r²SCAN+U predicts that NiMnO<sub>5</sub>As (C2/c, No. 15) has a maximum local moment m<sub>max</sub> of 3.42 Bohr magnetons, a magnetization of 0.25 T and a magnetic energy difference ΔE = E<sub>other</sub> − E<sub>FM</sub> (lowest-energy other order) of -8.4 meV per magnetic atom.

r²SCAN predicts that NbLi<sub>2</sub>N<sub>2</sub> (P6<sub>3</sub>/mmc, No. 194) (remark: the magnetic order is undecided) has a maximum local moment m<sub>max</sub> of 0.31 Bohr magnetons, a magnetization of 0.00 T, a magnitude of the spin polarisation of the Fermi-level density of states of 0.0 % and a magnetic energy difference ΔE = E<sub>other</sub> − E<sub>FM</sub> (lowest-energy other order) of -1 meV per magnetic atom.

HSE gives CrNaRb<sub>2</sub>F<sub>5</sub> (P4/mmm, No. 123) a maximum local moment m<sub>max</sub> of 2.90 Bohr magnetons, a magnetization of 0.00 T and a magnetic energy difference ΔE = E<sub>other</sub> − E<sub>FM</sub> (lowest-energy other order) of -28 meV per magnetic atom.

r²SCAN predicts that TcLi<sub>2</sub>O<sub>3</sub> (R-3c, No. 167) has a maximum local moment m<sub>max</sub> of 1.56 Bohr magnetons, a magnetization of 0.00 T and a magnetic energy difference ΔE = E<sub>other</sub> − E<sub>FM</sub> (lowest-energy other order) of -199 meV per magnetic atom.

r²SCAN+U predicts that VFe<sub>5</sub>Li<sub>3</sub>F<sub>18</sub> (P321, No. 150) has a maximum local moment m<sub>max</sub> of 4.08 Bohr magnetons, a magnetization of 0.76 T and a magnetic energy difference ΔE = E<sub>other</sub> − E<sub>FM</sub> (lowest-energy other order) of -6 meV per magnetic atom.

r²SCAN predicts that Sc3Cr2Si3 (Cmcm) has a maximum local moment m<sub>max</sub> of 2.86 Bohr magnetons, a magnetization of 0.00 T, a magnitude of the spin polarisation of the Fermi-level density of states of 0.0 % and a magnetic energy difference ΔE = E<sub>other</sub> − E<sub>FM</sub> (lowest-energy other order) of -96 meV per magnetic atom.

r²SCAN+rVV10 predicts that AlAgCu<sub>2</sub>Pt<sub>7</sub>O<sub>2</sub> (R3m, No. 160) (remark: the magnetic order is undecided) has a maximum local moment m<sub>max</sub> of 0.08 Bohr magnetons, a magnetization of 0.01 T, a magnitude of the spin polarisation of the Fermi-level density of states of 3 % and a magnetic energy difference ΔE = E<sub>other</sub> − E<sub>FM</sub> (lowest-energy other order) of 0.0 meV per magnetic atom.

r²SCAN predicts that CoThSi (I4<sub>1</sub>md, No. 109) has a maximum local moment m<sub>max</sub> of 0.77 Bohr magnetons, a magnetization of 0.15 T, a magnitude of the spin polarisation of the Fermi-level density of states of 1 % and a magnetic energy difference ΔE = E<sub>other</sub> − E<sub>FM</sub> (lowest-energy other order) of 10 meV per magnetic atom.

r²SCAN gives Na6PdI8 (Fm-3m) a maximum local moment m<sub>max</sub> of 1.02 Bohr magnetons, a magnetization of 0.00 T and a magnetic energy difference ΔE = E<sub>other</sub> − E<sub>FM</sub> (lowest-energy other order) of -15.2 meV per magnetic atom.

r²SCAN gives NaCrTiO4 (P2/c) a maximum local moment m<sub>max</sub> of 2.35 Bohr magnetons, a magnetization of 0.00 T and a magnetic energy difference ΔE = E<sub>other</sub> − E<sub>FM</sub> (lowest-energy other order) of -17 meV per magnetic atom.

Experimentally, MnO2 (P42/mnm) has an ordered moment of 2.34 μB (for Mn). HSE predicts that β-MnO<sub>2</sub> has a maximum local moment m<sub>max</sub> of 2.52 Bohr magnetons, a magnetization of 0.00 T and a magnetic energy difference ΔE = E<sub>other</sub> − E<sub>FM</sub> (lowest-energy other order) of -31 meV per magnetic atom.

r²SCAN predicts that TlCuMn2Se3 (Cmme) has a maximum local moment m<sub>max</sub> of 4.08 Bohr magnetons, a magnetization of 0.00 T and a magnetic energy difference ΔE = E<sub>other</sub> − E<sub>FM</sub> (lowest-energy other order) of -182 meV per magnetic atom.

r²SCAN predicts that Be<sub>2</sub>Fe<sub>5</sub>P (Fmmm, No. 69) has a maximum local moment m<sub>max</sub> of 2.61 Bohr magnetons, a magnetization of 1.64 T, a magnitude of the spin polarisation of the Fermi-level density of states of 32 % and a magnetic energy difference ΔE = E<sub>other</sub> − E<sub>FM</sub> (lowest-energy other order) of 38 meV per magnetic atom.

r²SCAN+U predicts that NaNbV2O6 (C2/m) has a maximum local moment m<sub>max</sub> of 1.45 Bohr magnetons, a magnetization of 0.00 T and a magnetic energy difference ΔE = E<sub>other</sub> − E<sub>FM</sub> (lowest-energy other order) of -18 meV per magnetic atom.

r²SCAN predicts that LiUB<sub>2</sub>O<sub>6</sub> (R-3, No. 148) (remark: the magnetic order is undecided) has a maximum local moment m<sub>max</sub> of 0.92 Bohr magnetons, a magnetization of 0.11 T and a magnetic energy difference ΔE = E<sub>other</sub> − E<sub>FM</sub> (lowest-energy other order) of 0.0 meV per magnetic atom.

r²SCAN+U gives Fe<sub>9</sub>Zn<sub>3</sub>O<sub>16</sub> (P-4m2, No. 115) a maximum local moment m<sub>max</sub> of 4.01 Bohr magnetons, a magnetization of 0.00 T and a magnetic energy difference ΔE = E<sub>other</sub> − E<sub>FM</sub> (lowest-energy other order) of -39 meV per magnetic atom.